## CuZnAuSiTe4 (I-4)
r2SCAN+rVV10 results
max. principal κL (300 K, BTE, r2SCAN): 1.10 W/mK

## FeLuLiH6 (F-43m), temperature: 300
r²SCAN results
max. principal κL (300 K, BTE, r2SCAN): 6.15 W/mK
lattice contribution to the thermal conductivity at 300 K (directional average, single isotope per element, r2SCAN + BTE): 6.19 W/mK
Γ_4ph/Γ_total of heat-carrying phonons at 300 K (r2SCAN, BTE): 12.0 %
mean free path above which phonons carry half of the heat at 300 K (Boltzmann transport, r²SCAN): 42.0 nm
lattice thermal conductivity along the a axis at 300 K from the Boltzmann transport equation with r2SCAN: 6.15 W/mK
lattice contribution to the thermal conductivity along b at 300 K (Boltzmann transport, r2SCAN meta-GGA): 6.15 W/mK

## Ga2SiTe (I-42d)
r²SCAN results
max. principal κL (300 K, BTE, r2SCAN): 12.24 W/mK

## ZrRu2Si (Fm-3m), temperature: 300
r²SCAN results
max. principal κL (300 K, BTE, r2SCAN): 16.25 W/mK
lattice contribution to the thermal conductivity at 300 K (directional average, single isotope per element, r2SCAN + BTE): 18.50 W/mK
Γ_4ph/Γ_total of heat-carrying phonons at 300 K (r2SCAN, BTE): 6.0 %
mean free path above which phonons carry half of the heat at 300 K (Boltzmann transport, r²SCAN): 22.3 nm
lattice thermal conductivity along the a axis at 300 K from the Boltzmann transport equation with r2SCAN: 16.25 W/mK
lattice contribution to the thermal conductivity along b at 300 K (Boltzmann transport, r2SCAN meta-GGA): 16.25 W/mK

## Sn2Tl2S5 (C2/c), temperature: 300
r2SCAN+rVV10 results
max. principal κL (300 K, BTE, r2SCAN): 0.87 W/mK
lattice contribution to the thermal conductivity at 300 K (directional average, single isotope per element, r2SCAN + BTE): 0.72 W/mK
Γ_4ph/Γ_total of heat-carrying phonons at 300 K (r2SCAN, BTE): 16.0 %
mean free path above which phonons carry half of the heat at 300 K (Boltzmann transport, r²SCAN): 18.4 nm
lattice thermal conductivity along the a axis at 300 K from the Boltzmann transport equation with r2SCAN: 0.76 W/mK
lattice contribution to the thermal conductivity along b at 300 K (Boltzmann transport, r2SCAN meta-GGA): 0.55 W/mK

## PdGe2O6 (Pbcn)
r²SCAN results
max. principal κL (300 K, BTE, r2SCAN): 29.72 W/mK

## spinel dimagnesium silicate
r²SCAN results
max. principal κL (300 K, BTE, r2SCAN): 33.37 W/mK

## ZrHf7O16 (P1)
r²SCAN results
max. principal κL (300 K, BTE, r2SCAN): 10.06 W/mK

## beryllium orthosilicate (Be2SiO4) (I-42d), temperature: 300
r²SCAN results
max. principal κL (300 K, BTE, r2SCAN): 85.60 W/mK
lattice contribution to the thermal conductivity at 300 K (directional average, single isotope per element, r2SCAN + BTE): 86.24 W/mK
Γ_4ph/Γ_total of heat-carrying phonons at 300 K (r2SCAN, BTE): 2.0 %
mean free path above which phonons carry half of the heat at 300 K (Boltzmann transport, r²SCAN): 124.5 nm
lattice thermal conductivity along the a axis at 300 K from the Boltzmann transport equation with r2SCAN: 85.60 W/mK
lattice contribution to the thermal conductivity along b at 300 K (Boltzmann transport, r2SCAN meta-GGA): 85.60 W/mK

## MgBeTeS (R3m), temperature: 300
r2SCAN+rVV10 results
max. principal κL (300 K, BTE, r2SCAN): 31.65 W/mK
lattice contribution to the thermal conductivity at 300 K (directional average, single isotope per element, r2SCAN + BTE): 29.39 W/mK
Γ_4ph/Γ_total of heat-carrying phonons at 300 K (r2SCAN, BTE): 8.0 %
mean free path above which phonons carry half of the heat at 300 K (Boltzmann transport, r²SCAN): 113.5 nm
lattice thermal conductivity along the a axis at 300 K from the Boltzmann transport equation with r2SCAN: 31.65 W/mK
lattice contribution to the thermal conductivity along b at 300 K (Boltzmann transport, r2SCAN meta-GGA): 31.65 W/mK

## 2H-SiC (P63mc), temperature: 300, grain: 20
r2SCAN+rVV10 results
max. principal κL (300 K, BTE, r2SCAN): 510.44 W/mK
lattice contribution to the thermal conductivity at 300 K (directional average, single isotope per element, r2SCAN + BTE): 550.17 W/mK
Γ_4ph/Γ_total of heat-carrying phonons at 300 K (r2SCAN, BTE): 1.0 %
mean free path above which phonons carry half of the heat at 300 K (Boltzmann transport, r²SCAN): 950.0 nm
lattice thermal conductivity along the a axis at 300 K from the Boltzmann transport equation with r2SCAN: 510.44 W/mK
lattice contribution to the thermal conductivity along b at 300 K (Boltzmann transport, r2SCAN meta-GGA): 510.44 W/mK
experiment: SiC (6H, P63mc): thermal conductivity 4.9 W/(cm K) (single crystal, in the basal plane, 300 K, n-type, N impurity 1e17 per cm3, longitudinal heat flow)

## ZnCd3Se4 (P-43m)
r²SCAN results
max. principal κL (300 K, BTE, r2SCAN): 5.73 W/mK

## MgBe2S3 (Cc)
r²SCAN results
max. principal κL (300 K, BTE, r2SCAN): 22.57 W/mK

## chalcopyrite BeSiAs2
r2SCAN+rVV10 results
max. principal κL (300 K, BTE, r2SCAN): 129.57 W/mK

## ZnGaON (Pmc21)
r²SCAN results
max. principal κL (300 K, BTE, r2SCAN): 43.23 W/mK
r2SCAN isotope effect P = (κ_pure − κ_nat)/κ_nat on the lattice thermal conductivity at 300 K: 4.5 %

## ZnIn2GeN4 (Pc), temperature: 300, grain: 20
r²SCAN results
max. principal κL (300 K, BTE, r2SCAN): 39.58 W/mK
lattice contribution to the thermal conductivity at 300 K (directional average, single isotope per element, r2SCAN + BTE): 36.98 W/mK
Γ_4ph/Γ_total of heat-carrying phonons at 300 K (r2SCAN, BTE): 3.9 %
mean free path above which phonons carry half of the heat at 300 K (Boltzmann transport, r²SCAN): 291.4 nm
lattice thermal conductivity along the a axis at 300 K from the Boltzmann transport equation with r2SCAN: 39.57 W/mK
lattice contribution to the thermal conductivity along b at 300 K (Boltzmann transport, r2SCAN meta-GGA): 31.62 W/mK

## Ga2AlN3 (P3m1), temperature: 300
r²SCAN results
max. principal κL (300 K, BTE, r2SCAN): 148.27 W/mK
lattice contribution to the thermal conductivity at 300 K (directional average, single isotope per element, r2SCAN + BTE): 138.04 W/mK
Γ_4ph/Γ_total of heat-carrying phonons at 300 K (r2SCAN, BTE): 3.7 %
mean free path above which phonons carry half of the heat at 300 K (Boltzmann transport, r²SCAN): 168.4 nm
lattice thermal conductivity along the a axis at 300 K from the Boltzmann transport equation with r2SCAN: 148.27 W/mK
lattice contribution to the thermal conductivity along b at 300 K (Boltzmann transport, r2SCAN meta-GGA): 148.27 W/mK

## NiYSb (F-43m), temperature: 300
r²SCAN results
max. principal κL (300 K, BTE, r2SCAN): 9.09 W/mK
lattice contribution to the thermal conductivity at 300 K (directional average, single isotope per element, r2SCAN + BTE): 9.32 W/mK
Γ_4ph/Γ_total of heat-carrying phonons at 300 K (r2SCAN, BTE): 11.6 %
mean free path above which phonons carry half of the heat at 300 K (Boltzmann transport, r²SCAN): 23.3 nm
lattice thermal conductivity along the a axis at 300 K from the Boltzmann transport equation with r2SCAN: 9.09 W/mK
lattice contribution to the thermal conductivity along b at 300 K (Boltzmann transport, r2SCAN meta-GGA): 9.09 W/mK
experiment: thermal conductivity 2.3 W/(m K) (300 K, lattice part)

## stannite CdCu2SiTe4, temperature: 300
r²SCAN results
max. principal κL (300 K, BTE, r2SCAN): 5.28 W/mK
lattice contribution to the thermal conductivity at 300 K (directional average, single isotope per element, r2SCAN + BTE): 5.02 W/mK
Γ_4ph/Γ_total of heat-carrying phonons at 300 K (r2SCAN, BTE): 16.9 %
mean free path above which phonons carry half of the heat at 300 K (Boltzmann transport, r²SCAN): 107.5 nm
lattice thermal conductivity along the a axis at 300 K from the Boltzmann transport equation with r2SCAN: 5.28 W/mK
lattice contribution to the thermal conductivity along b at 300 K (Boltzmann transport, r2SCAN meta-GGA): 5.28 W/mK

## NbTe4Br (C2/c)
r2SCAN+rVV10 results
max. principal κL (300 K, BTE, r2SCAN): 3.84 W/mK

## RbPO3 (P-421c), temperature: 300
r²SCAN results
max. principal κL (300 K, BTE, r2SCAN): 0.59 W/mK
lattice contribution to the thermal conductivity at 300 K (directional average, single isotope per element, r2SCAN + BTE): 0.55 W/mK
Γ_4ph/Γ_total of heat-carrying phonons at 300 K (r2SCAN, BTE): 26.0 %
mean free path above which phonons carry half of the heat at 300 K (Boltzmann transport, r²SCAN): 5.6 nm
lattice thermal conductivity along the a axis at 300 K from the Boltzmann transport equation with r2SCAN: 0.59 W/mK
lattice contribution to the thermal conductivity along b at 300 K (Boltzmann transport, r2SCAN meta-GGA): 0.59 W/mK

## Sr4Ba2Ge3N4 (Ccce), temperature: 300
r²SCAN results
remark: without scattering by electrons; metallic, and in good metals electrons carry most of the heat; the lattice part leaves out scattering by electrons, so may be too high
max. principal κL (300 K, BTE, r2SCAN): 1.84 W/mK
lattice contribution to the thermal conductivity at 300 K (directional average, single isotope per element, r2SCAN + BTE): 1.56 W/mK
lattice thermal conductivity along the a axis at 300 K from the Boltzmann transport equation with r2SCAN: 1.03 W/mK
lattice contribution to the thermal conductivity along b at 300 K (Boltzmann transport, r2SCAN meta-GGA): 1.84 W/mK
lattice thermal conductivity along [001] at 300 K obtained by solving the BTE with r2SCAN force constants: 1.80 W/mK

## Be3PoTe2 (Cmc21)
r2SCAN+rVV10 results
max. principal κL (300 K, BTE, r2SCAN): 30.52 W/mK

## α-zinc metaphosphate (C2/c)
r²SCAN results
max. principal κL (300 K, BTE, r2SCAN): 7.78 W/mK
r2SCAN isotope effect P = (κ_pure − κ_nat)/κ_nat on the lattice thermal conductivity at 300 K: 0.44 %

## Hf7CeO16 (P1)
r²SCAN results
max. principal κL (300 K, BTE, r2SCAN): 6.45 W/mK

## BeCdSe2 (I-42d), temperature: 300
r²SCAN results
max. principal κL (300 K, BTE, r2SCAN): 7.51 W/mK
lattice contribution to the thermal conductivity at 300 K (directional average, single isotope per element, r2SCAN + BTE): 7.30 W/mK
Γ_4ph/Γ_total of heat-carrying phonons at 300 K (r2SCAN, BTE): 10.3 %
mean free path above which phonons carry half of the heat at 300 K (Boltzmann transport, r²SCAN): 158.5 nm
lattice thermal conductivity along the a axis at 300 K from the Boltzmann transport equation with r2SCAN: 7.51 W/mK
lattice contribution to the thermal conductivity along b at 300 K (Boltzmann transport, r2SCAN meta-GGA): 7.51 W/mK

## Sn3AuOs8Ta9Sb6 (P31m), temperature: 300
r²SCAN results
max. principal κL (300 K, BTE, r2SCAN): 13.69 W/mK
lattice contribution to the thermal conductivity at 300 K (directional average, single isotope per element, r2SCAN + BTE): 13.60 W/mK
Γ_4ph/Γ_total of heat-carrying phonons at 300 K (r2SCAN, BTE): 2.4 %
mean free path above which phonons carry half of the heat at 300 K (Boltzmann transport, r²SCAN): 99.2 nm
lattice thermal conductivity along the a axis at 300 K from the Boltzmann transport equation with r2SCAN: 13.40 W/mK
lattice contribution to the thermal conductivity along b at 300 K (Boltzmann transport, r2SCAN meta-GGA): 13.40 W/mK

## B2AsP (I-42d), temperature: 300
r²SCAN results
max. principal κL (300 K, BTE, r2SCAN): 263.31 W/mK
lattice contribution to the thermal conductivity at 300 K (directional average, single isotope per element, r2SCAN + BTE): 274.22 W/mK
Γ_4ph/Γ_total of heat-carrying phonons at 300 K (r2SCAN, BTE): 3.5 %
mean free path above which phonons carry half of the heat at 300 K (Boltzmann transport, r²SCAN): 743.8 nm
lattice thermal conductivity along the a axis at 300 K from the Boltzmann transport equation with r2SCAN: 262.88 W/mK
lattice contribution to the thermal conductivity along b at 300 K (Boltzmann transport, r2SCAN meta-GGA): 262.88 W/mK

## n = 2 Ruddlesden–Popper Ti2Sr3O7
r²SCAN results
max. principal κL (300 K, BTE, r2SCAN): 5.69 W/mK